{"compound": "Ba3P3N7", "space_group": "P2/c", "system": "(001) surface, ending in Ba over PN, from the bulk band edges", "method": "DFT-HSE06", "surface electron affinity (EA) [eV]": -0.03}
{"compound": "orthorhombic BaH2", "method": "vdW-DF-cx", "cell volume per atom [Å³/atom]": 17.8, "measured": "volume 18.54 Å³/atom (diffraction)"}
{"compound": "orthorhombic Ru2Ge3(021) surface", "method": "DFT-r2SCAN", "surface energy [J m⁻²]": 1.59}
{"compound": "LiEr3In4", "space_group": "P4/mmm", "method": "r2SCAN+rVV10", "E_f [eV per atom]": -0.55}
{"compound": "cubic MgZrNiIr", "space_group": "#216", "method": "DFT-r2SCAN", "reflectivity (450 nm) [%]": 39, "reflectivity (550 nm) [%]": 41, "reflectivity (633 nm) [%]": 39, "reflectivity (650 nm) [%]": 41}
{"compound": "cubic MnInF3", "space_group": "#221", "method": "r2SCAN+U", "calculated lowest direct bandgap [eV]": 3.32}
{"compound": "rhombohedral RbTlO2", "space_group": "#166", "method": "DFT-r2SCAN", "band center of the strongest IR absorption [cm⁻¹]": 246, "intensity of the strongest infrared line [km/mol]": 1707, "infrared intensity sum [km/mol]": 2150, "largest ωLO among the polar modes [cm⁻¹]": 430}
{"compound": "rhombohedral SrCaSe2", "space_group": "#166", "method": "r2SCAN+rVV10", "K0 [GPa]": 50}
{"compound": "monoclinic Rh4Si3As", "space_group": "#6", "method": "DFT-r2SCAN", "rigidity modulus [GPa]": 97.6, "Young's modulus [GPa]": 252, "transverse contraction ratio": 0.29, "crystal density [g/cm³]": 8.31, "hydrostatic bulk modulus [GPa]": 195, "universal elastic anisotropy (AU)": 0.36}
{"compound": "monoclinic Cs2AlP3O10", "space_group": "#14", "system": "temp. 600 K", "method": "DFT-r2SCAN", "ω at 50% κph accumulation (100 nm grains) [cm⁻¹]": 45, "ω at 90% κph accumulation (100 nm grains) [cm⁻¹]": 494}
{"compound": "monoclinic IrGa", "space_group": "#12", "method": "DFT-r2SCAN", "average net Bader charge per Ir atom [e]": -0.85, "average net Bader charge per Ga atom [e]": 0.85}
{"compound": "tetragonal Ni5Pt2Cu", "space_group": "#139", "method": "r2SCAN+SOC", "spin contribution to the magnetization [T]": 0.51}